{"compound": "CaBrCl", "space_group": "P4/nmm", "method": "r2SCAN meta-GGA", "density [g/cm³]": 3.34, "energy above competing phases [meV/atom]": 83, "cohesive energy [eV/atom]": 4.01}
{"compound": "zincblende indium monophosphide(110) surface", "system": "t_film = 10.5 Å", "method": "revTPSS", "surface ionization energy [eV]": 5.18, "experimental value": "surface ionisation energy 5.85 eV ((110) face, photoemission)"}
{"compound": "Sr3H2Br4", "space_group": "#11", "method": "DFT (PBE)", "magnetic moment [μB per atom]": 0.00}
{"compound": "LiFeCr2O6", "space_group": "#146", "method": "r²SCAN+U", "density [g/cm³]": 4.66, "energy above competing phases [meV/atom]": 130, "states at Fermi level [per eV per atom]": 0.08}
{"compound": "TaNbMoC2", "space_group": "#160", "method": "PET-OMat-S (machine-learned potential)", "bulk modulus [GPa]": 265}
{"compound": "NaCuSe", "space_group": "P63/mmc", "method": "an independent-particle absorption spectrum (r²SCAN+rVV10, shifted to HSE06's gap)", "birefringence at 589 nm": 0.608, "refractive index at 589 nm": 2.72, "theoretical height of the onset of absorption above the band gap [eV]": 0.00}
{"compound": "zincblende aluminium arsenide", "system": "+3% uniaxial deformation along [001]", "method": "DFT-LDA", "lowest optical phonon at the zone centre (negative if imaginary) [cm⁻¹]": 356.1}
{"compound": "ordered Ga0.5Al0.5P", "space_group": "#26", "system": "+2.4% uniaxial deformation along [001]", "method": "PBE+D3(BJ)", "electron effective mass [electron masses]": 0.28}
{"compound": "Fe3Ge", "space_group": "Pm-3m", "method": "r²SCAN, from the Fermi surface", "mean plasma frequency [eV]": 5.43}
{"compound": "Ba3Sr2Fe3O12", "space_group": "#1", "method": "r²SCAN+U", "volume [Å³ per atom]": 14.2}
{"compound": "Zr3Nb2Ge3B", "space_group": "#63", "method": "r2SCAN meta-GGA", "theoretical band gap [eV]": 0.00}
{"compound": "tetrachlorogermane (GeCl4)", "space_group": "#215", "method": "HSE06 hybrid DFT", "theoretical least direct gap [eV]": 5.00}
{"compound": "aluminium trifluoride (AlF3)", "space_group": "#155", "method": "r2SCAN meta-GGA", "density [g/cm³]": 3.51, "energy above competing phases [meV/atom]": 34, "cohesive energy [eV/atom]": 5.39, "experimental value": "AlF3 (R-3c): density 3.07 g/cm³ (288 to 298 K), cohesive energy 2067.5 kJ/mol (298.15 K, enthalpy of atomisation at 298 K)"}
{"compound": "rock-salt AgCl", "space_group": "Fm-3m", "method": "r2SCAN meta-GGA", "density [g/cm³]": 5.58, "energy above competing phases [meV/atom]": -160, "cohesive energy [eV/atom]": 2.73, "experimental value": "density 5.56 g/cm³ (single crystal, 293 K), cohesive energy 127 kcal/mol (six-coordinate structure)"}
{"compound": "Hf2TiNbN4", "space_group": "#119", "method": "r2SCAN meta-GGA", "volume [Å³ per atom]": 10.9}
{"compound": "NaNb(BO3)2", "space_group": "#148", "method": "r2SCAN meta-GGA", "density [g/cm³]": 3.55, "energy above competing phases [meV/atom]": 27, "cohesive energy [eV/atom]": 6.34}
{"compound": "Cs2S3", "space_group": "Cmc21", "method": "DFT (PBE)", "magnetic moment [μB per atom]": 0.00}
{"compound": "NaTlCr2O8", "space_group": "#82", "method": "r2SCAN meta-GGA", "volume [Å³ per atom]": 11.8}
{"compound": "Ra2MgTeO6", "space_group": "#186", "method": "HSE06 hybrid DFT", "theoretical least direct gap [eV]": 4.38}
{"compound": "KVO3·H2O", "space_group": "#62", "method": "r2SCAN meta-GGA", "electron self-trapping energy [eV]": 0.98, "depth of the self-trapped electron's level [eV]": 2.17, "depth of the level of an electron self-trapped on V [eV]": 2.17}
{"compound": "Ra3Ga2Se6", "space_group": "#15", "method": "r²SCAN+rVV10", "magnetic moment [μB per atom]": 0.00}
{"compound": "CeZnPN", "space_group": "#166", "method": "HSE06 hybrid DFT", "theoretical band gap [eV]": 1.21}
{"compound": "Li2(NH3)CN2", "space_group": "P1", "method": "r2SCAN meta-GGA", "electronic permittivity": 2.43}
{"compound": "LiSr2CuN2", "space_group": "#47", "method": "HSE06 with spin-orbit coupling", "excess of the least direct gap over the band gap by HSE06 with spin-orbit coupling [eV]": 0.00, "narrowing of HSE06's band gap by spin-orbit coupling [eV]": 0.00}
{"compound": "inverse perovskite barium lithium fluoride", "system": "start: r²SCAN", "method": "G0W0 from r²SCAN", "least direct gap by G0W0 from r2SCAN [eV]": 10.88, "excess of the least direct gap over the band gap by G0W0 from r2SCAN [eV]": 0.00, "experimental value": "band gap 9.8 eV"}
{"compound": "polycrystalline Cu containing 0.07% In (grain size 120 nm, Σ5(310) boundaries)", "method": "PBE activation and segregation energies in a Korhonen-type stress, solute and void model", "log10 of the lifetime in hours": 2.71}
{"compound": "ZrTa3H4", "space_group": "P2/m", "method": "r2SCAN meta-GGA", "highest vibration at Γ, without the longitudinal shift [cm⁻¹]": 1520, "lowest optical vibration [cm⁻¹]": 122, "frequency of H in step with its own copies [cm⁻¹]": 1321}
{"compound": "Li2CoO3", "space_group": "#15", "method": "r²SCAN+U", "largest atomic moment [μB]": 0.95, "magnetisation [T]": 0.00, "lead of parallel spins over the best other order [meV per magnetic atom]": -6}
{"compound": "KSrSb", "space_group": "P4/nmm", "method": "r2SCAN meta-GGA", "density [g/cm³]": 3.67, "energy above competing phases [meV/atom]": 78, "cohesive energy [eV/atom]": 2.64}
{"compound": "antiperovskite Ni3CdN", "method": "DFT (PBEsol)", "volume [Å³ per atom]": 10.9, "experimental value": "volume 11.40 Å³/atom (diffraction)"}
{"compound": "Rb2C6H", "space_group": "#166", "method": "r²SCAN+rVV10", "width of the clear window above the lowest plasmon [eV]": 0.99, "width of the hyperbolic range of photon energy [eV]": 1.25, "chroma C*": 78, "lightness L*": 72, "redness a*": -1, "yellowness b*": 78}
{"compound": "Cs2PtI6", "space_group": "Fm-3m", "method": "DFT (PBEsol)", "shear modulus (Hill average) [GPa]": 6.02, "Young's modulus (Hill average) [GPa]": 15.28, "elastic constant C11 [GPa]": 16.33, "elastic constant C12 [GPa]": 8.36, "elastic constant C44 [GPa]": 7.94}